According to DFT (PBEsol), CrSb2 [Pnnm] has a μ_spin(Cr) of 2.42 Bohr magnetons. Measurements on it find an ordered moment of 1.94 μB (marcasite, for Cr, neutron diffraction).